DFT results

r2SCAN meta-GGA run on PdPtP (Pnma) finished: volume = 15.1 Å³/atom
MACE-MPA-0 (machine-learned potential) run on trigonal RbSrTlCl6 (P312) finished: lowest optical phonon at the zone centre (negative if imaginary) = -25.04 cm⁻¹
r2SCAN meta-GGA run on tetragonal LaZn2Ge (P4/mmm) finished: nearest neighbours (La–Ge) = 3.06 Å, nearest neighbours (Zn–Zn) = 3.06 Å
r2SCAN meta-GGA run on orthorhombic Sc2Mg3In (Fmmm) finished: elastic constant (C44) = 43.1 GPa, elastic constant (C55) = 32.6 GPa, elastic constant (C66) = 31.8 GPa
r2SCAN meta-GGA run on B1 YN, N 1s core level, reference: TiN, in space group 225 finished: binding energy from the valence band top = 394.64 eV, binding energy shift = -2.53 eV, initial state part of the shift = -2.84 eV, screening part of the shift = 0.31 eV
r2SCAN meta-GGA run on crystalline Ta3Ru on amorphous ZrO2 with 4.5 O/nm² between them (remark: a learned potential made the glass) finished: work function of the parted electrode = 5.012 eV, unrelaxed work of separation = 3.214 J/m²
r2SCAN meta-GGA run on tetragonal YPtGa6 (P4/mmm) finished: states at the Fermi level = 0.26 per eV per atom
r2SCAN+rVV10 run on monoclinic SrAgBiS3 (P2_1/m) (remark: without LO-TO splitting) finished: highest zone-center phonon = 270 cm-1
r2SCAN meta-GGA run on tetragonal CePd2GeSi (I4mm) finished: quadrupole coupling size (Ge) = 18.7 MHz, highest NQR line (Ge) = 3.11 MHz, field gradient Vzz (Si) = 1.99 ×10²¹ V/m², field gradient's asymmetry (Si) = 0.00
r2SCAN with HSE06 band edges run on zircon (ZrSiO4), N_O defect finished: transition level above valence band (+2/+1) = 0.99 eV, transition level below conduction band (+2/+1) = 5.46 eV, transition level above valence band (+1/0) = 1.19 eV, transition level below conduction band (+1/0) = 5.26 eV
r2SCAN meta-GGA run on Sc6CBi2 (Fm-3m) finished: magnetic moment = 0.49 μB/atom
B3LYP run on orthorhombic Sr(OH)2 (Pnma) finished: calculated band gap = 5.99 eV
r2SCAN meta-GGA run on hexagonal CaY2Au6 (P6/mmm) finished: field gradient Vzz (Ca) = 0.82 ×10²¹ V/m², field gradient's asymmetry (Ca) = 0.00, quadrupole coupling size (Ca) = 0.813 MHz, highest NQR line (Ca) = 0.174 MHz, field gradient Vzz (Y) = -1.46 ×10²¹ V/m², field gradient's asymmetry (Y) = 0.00
r2SCAN meta-GGA run on filled skutterudite CeFe4P12 (Im-3) finished: mean on site force constant (Ce) = 121 N/m, mean on site force constant (Fe) = 335 N/m, mean on site force constant (P) = 214 N/m
vdW-DF2 run on tetragonal HfCo6Sn (P4/mmm) finished: magnetic moment = 0.68 μB/atom
the study of doping limits (r2SCAN, against HSE06's band edges) run on orthorhombic ZnSnN2 (Pna2_1) finished: n-type doping limit below the conduction-band bottom = -0.97 eV, p-type doping limit above the valence-band top = 0.90 eV
HSE06 hybrid DFT run on monoclinic Cu(C4H4N2)(NO3)2·2H2O (C2/c) finished: calculated band gap = 4.09 eV
r2SCAN meta-GGA run on monoclinic CuAu5 (C2/m) finished: states at Fermi level with spin-orbit coupling = 0.28 per eV per atom
r2SCAN meta-GGA run on orthorhombic Sr3Ni2Ga9 (Immm) finished: field gradient Vzz (Ni) = -0.29 ×10²¹ V/m², field gradient's asymmetry (Ni) = 0.88, quadrupole coupling size (Ni) = 1.14 MHz, highest NQR line (Ni) = 0.640 MHz
HSE06 hybrid DFT run on triclinic La4O4(SeO3)Se (P-1), temperature: 300 finished: lattice thermal conductivity in its best direction at 300 K by the Boltzmann equation in HSE06 = 1.30 W/(m K), mean lattice thermal conductivity with one isotope of each element at 300 K by the Boltzmann equation in HSE06 = 1.06 W/(m K), share of the heat-carrying phonons' scattering that is by four-phonon collisions at 300 K by the Boltzmann equation in HSE06 = 22.9 %, free path beyond which half of the heat is carried at 300 K by the Boltzmann equation in HSE06 = 7.0 nm, lattice thermal conductivity along a at 300 K by the Boltzmann equation in HSE06 = 1.29 W/(m K), lattice thermal conductivity along b at 300 K by the Boltzmann equation in HSE06 = 1.24 W/(m K)
r2SCAN meta-GGA run on tetragonal IrCu2Zn (P4/mmm) finished: states at the Fermi level = 0.47 per eV per atom
r2SCAN meta-GGA run on YB (P4/mmm) finished: magnetic moment = 0.10 μB/atom
r2SCAN meta-GGA run on Ba4Sm4Zn3PtO15 (P63mc) finished: mean Bader basin volume (Ba) = 22.7 Å³, mean Bader basin volume (Sm) = 15.0 Å³, mean Bader basin volume (Zn) = 10.6 Å³, mean Bader basin volume (Pt) = 11.6 Å³, mean Bader basin volume (O) = 13.5 Å³
r2SCAN meta-GGA run on brannerite-type MgV2O6 (C2/m), at T = 300 K finished: lattice thermal conductivity = 5.1 W/(m K), isotopically pure lattice thermal conductivity = 5.2 W/(m K), lattice thermal conductivity in 100 nm grains = 4.5 W/(m K), lattice thermal diffusivity = 1.9 mm²/s, isochoric heat capacity = 2.65 MJ/(m³ K), heat capacity weighted anharmonic linewidth percent of frequency = 3.2
WC run on tetragonal Au5SiSb (P4/mmm), neutral Sb_i defect, 28-atom supercell, referenced to the pure elements (remark: doubtful: it includes the strain energy of another functional's geometry) finished: formation energy = 1.84 eV
r2SCAN meta-GGA run on Ta5GeSi2 (I4/mcm) finished: states at the Fermi level = 0.35 per eV per atom
DFT (PBEsol) run on Ti2MoGe6 (C222), -0.5% biaxial strain in the (001) plane finished: density of states within about 0.2 eV of the Fermi level = 0.332 states/eV per atom, energy relative to the unstrained cell = 0.789 meV/atom, mean in-plane stress, positive in tension = -1.713 GPa
r2SCAN meta-GGA run on beta-TeO3(21-31) slab finished: surface semilocal electron affinity = 5.58 eV, surface semilocal ionisation energy = 7.62 eV
r2SCAN meta-GGA run on trigonal ZrNb3V8 (P3m1) finished: interband ε2 (0.5 eV) = 88, interband ε2 (0.75 eV) = 59, interband ε2 (1 eV) = 53, interband ε2 (1.25 eV) = 45, interband ε2 (1.5 eV) = 43, interband ε2 (2 eV) = 37
r2SCAN+U run on Sr2PbO4-type Mn2GeO4 finished: bulk modulus = 183 GPa [experiment: Mn2GeO4 (olivine, Pnma): bulk modulus = 123 GPa (powder, 300 K, high-pressure synchrotron x-ray diffraction)]
DFT (PBEsol) run on SrSnS2 (Cm), (010) surface, 11.7 Å film finished: surface ionization energy = 3.69 eV
r2SCAN+rVV10 run on F-43m InAs(110) on Pmn21 Cu2MgSiS4(010) finished: work of separation = 0.604 J/m², shortest distance across = 2.40 Å, interface dipole = -0.0725 eV